Compound, Symmetry, Method, Result
Mg₄B₆O₁₃, "I-43m, cubic", "a hybrid's calculation of manganese's light (HSE06 ΔSCF on r2SCAN+U's structure, scaled to measurement)", energy of Mn²⁺'s emission 2.28 eV
AlPt₂Ca₂, "Immm, orthorhombic", r2SCAN meta-GGA, computed band gap 0.00 eV